amorphous Ge42S38Te20; r2SCAN+rVV10 (remark: a learned potential made the glass); harmonic heat capacity (100 K) 0.228 J/(g K); harmonic heat capacity (150 K) 0.281 J/(g K); harmonic heat capacity (200 K) 0.310 J/(g K); harmonic heat capacity (250 K) 0.327 J/(g K); harmonic heat capacity (300 K) 0.338 J/(g K); harmonic heat capacity (400 K) 0.349 J/(g K)
UOS (#198); r²SCAN; magnetisation 0.42 T
Cu4CdZnAs2 (#139); a learned potential, on a structure that the potential relaxed and DFT didn't; volume by a learned potential, on a structure that it relaxed and DFT didn't 15.83 Å³ per atom; formation energy by a learned potential, on a structure that it relaxed and DFT didn't 0.207 eV per atom; energy above rivals by a learned potential, on a structure that it relaxed and DFT didn't 297 meV per atom
I-42d AgInTe2(001) on F-43m CdTe(100), fit 2; HSE (remark: not checked against measurements); valence offset (film less substrate) 0.39 eV; conduction offset (film less substrate) -0.10 eV
Mo3Rh3Pd2 (#71); r²SCAN; electrons per atom (filled shells, Mo 4d) 5.1; band centre from the Fermi level (filled shells, Mo 4d) -2.91 eV; electrons per atom (filled shells, Rh 4d) 8.2; band centre from the Fermi level (filled shells, Rh 4d) -3.20 eV; electrons per atom (filled shells, Pd 4d) 9.2; band centre from the Fermi level (filled shells, Pd 4d) -3.56 eV
Sc6Cu5Al (Cmmm); r²SCAN; mean Bader charge (Sc) 1.47 e; mean Bader charge (Cu) -1.53 e; mean Bader charge (Al) -1.20 e
SrMgO4 (C2), +1.5% biaxial strain in the (100) plane, other dimensions held; AM05; mean electron effective mass 1.38 electron masses
Bi3O3(PO4) (#12); r2SCAN shifted to the HSE06 gap + spin-orbit coupling; refractive index at 589 nm (along b) 2.26; refractive index at 589 nm (at 5° from a) 2.35; refractive index at 589 nm (nearly perpendicular to the ab plane) 2.36
CeSb2(110) surface (#64), CeSb2 termination above CeSb2; r2SCAN+rVV10; moment within spheres of topmost atoms (Ce) 1.00 μB
PtSnS3 (#62); r2SCAN+rVV10; electrons per atom (filled shells, Pt 5d) 8.2; band centre from the Fermi level (filled shells, Pt 5d) -5.01 eV; electrons per atom (filled shells, Sn 5s) 1.8; band centre from the Fermi level (filled shells, Sn 5s) -5.90 eV; electrons per atom (filled shells, Sn 5p) 1.8; electrons per atom (filled shells, S 3p) 4.5
C15H7N3S2 (#11); r2SCAN+rVV10; electrons per atom (filled shells, C 2p) 2.7; band centre from the valence band top (filled shells, C 2p) -5.27 eV; electrons per atom (filled shells, H 1s) 0.7; band centre from the valence band top (filled shells, H 1s) -6.33 eV; electrons per atom (filled shells, N 2p) 3.5; band centre from the valence band top (filled shells, N 2p) -3.79 eV
CaCu5V2O12 (#201), double counting: following, kelvin: 1000; r2SCAN+DMFT at 1000 K; magnetic ions' share of the states at the poorer edge of the gap by DMFT, taken as 0 if there is no gap or a wide band sets it 0.00 %
Si2N2O (#36), nitrogen–vacancy defect pair (NO–VO); HSE; transition level above valence band (+2/+1) 0.84 eV; transition level below conduction band (+2/+1) 5.76 eV; transition level above valence band (+1/0) 1.87 eV; transition level below conduction band (+1/0) 4.74 eV; transition level above valence band (0/-1) 2.10 eV; transition level below conduction band (0/-1) 4.51 eV
BaSrScNbO6 (Cm), +1% biaxial strain in the (001) plane, other dimensions held; G0W0+BSE; binding energy of the lowest direct exciton 0.549 eV; refractive index at 589 nm with excitons 2.229
NaPbInCl6 (#163); r2SCAN+rVV10; field gradient Vzz (In) 0.15 ×10²¹ V/m²; field gradient's asymmetry (In) 0.00; quadrupole coupling size (In) 2.79 MHz; highest NQR line (In) 0.465 MHz; field gradient Vzz (Cl) 12.4 ×10²¹ V/m²; field gradient's asymmetry (Cl) 0.50
AgMo3O4(PO4)3 (#2); r2SCAN+U; field gradient Vzz (Ag) -5.98 ×10²¹ V/m²; field gradient's asymmetry (Ag) 0.94
HoPdGe (#44); r²SCAN; plasma frequency 3.02 eV; rms Fermi velocity 4.24 ×10⁵ m/s; resistivity times mean free path 27.0 ×10⁻¹⁶ Ω m²; lowest plasma frequency 2.09 eV; highest plasma frequency 3.94 eV; resistivity times mean free path along best axis 14.8 ×10⁻¹⁶ Ω m²
CsUO3F (#11); r²SCAN; mean phonon frequency (Cs) 64 cm-1; mean phonon frequency (U) 146 cm-1; mean phonon frequency (O) 400 cm-1; mean phonon frequency (F) 203 cm-1
RbLiRhF6 (#149); HSE; calculated least direct gap 2.27 eV
Ag6ZnIn (P4/mmm); r²SCAN; states at the Fermi level per eV per atom of its element (Ag 4d) 0.044; states at the Fermi level per eV per atom of its element (Zn 3d) 0.004; states at the Fermi level per eV per atom of its element (In 5s) 0.096; states at the Fermi level per eV per atom of its element (In 5p) 0.54
GaY2BP4 (#6), keeping the GaIn2BP4 lattice; PET-OMat-S (machine-learned potential); lowest optical phonon at the zone centre (negative if imaginary) 39.50 cm⁻¹
SrSeO3 (#62); r²SCAN; shear modulus 28.9 GPa; Young's modulus 73.9 GPa; Poisson ratio 0.28; density 4.65 g/cm³; hydrostatic bulk modulus 55.1 GPa; universal anisotropy index 0.80
Al2PoTe2 (#44); optB88-vdW (remark: without LO-TO splitting); highest zone-center phonon frequency 322 cm⁻¹
stannite-type CuZn2GaSe4(102) surface; the study of adsorption in HSE06 (starting from r2SCAN's structures); adsorption energy of O by HSE06 2.30 eV; adsorption energy of S by HSE06 0.83 eV; adsorption energy of O less that of S by HSE06 1.47 eV
Sr2Sc2Bi2P (#139); r2SCAN+rVV10; calculated band gap 0.0 eV
Nb2Mo4IrPt (Pm); GGA-PBEsol; formation energy -0.2 eV per atom
Cd0.75Mg0.25Se/Hg0.5Mg0.5Se on ZnTe(001); HSE06 + spin-orbit coupling; electron barrier from the first layer into the second -0.336 eV; hole barrier from the first layer into the second -0.134 eV; calculated first layer's gap 1.843 eV; calculated second layer's gap 1.374 eV
Ag2BeGeTe4 (#82); HSE; calculated least direct gap 1.20 eV
PbSe (#8); r2SCAN+rVV10; formation energy -0.6 eV per atom [experiment: PbSe (Fm-3m): formation enthalpy -98.5 kJ/mol (298.15 K, mean of electrochemical cell and calorimetry values)]
CoPtNi6Si8 (#6), (001)-plane biaxial strain: -3%; GFN1-xTB (tight binding) (remark: doubtful: it relaxed to a cell whose proportions differ from the given one's by over 8%); energy relative to the unstrained cell 7.479 meV/atom; mean in-plane stress, positive in tension -3.548 GPa
MnCr2Se3S (#8), T = 600 K; r²SCAN; frequency below which heat is carried in 100 nm grains (50%) 69 cm-1; frequency below which heat is carried in 100 nm grains (90%) 138 cm-1
B19 TiPt; r²SCAN; density 13.08 g/cm³; mean distance to the nearest neighbour 2.740 Å; lattice constant a 4.603 Å; lattice constant b 2.761 Å; lattice constant c 4.852 Å; mean distance from the Pt site to its 12 nearest neighbours 2.793 Å [experiment: a = 4.55 Å (powder, X-ray diffraction, on the paper's own axes)]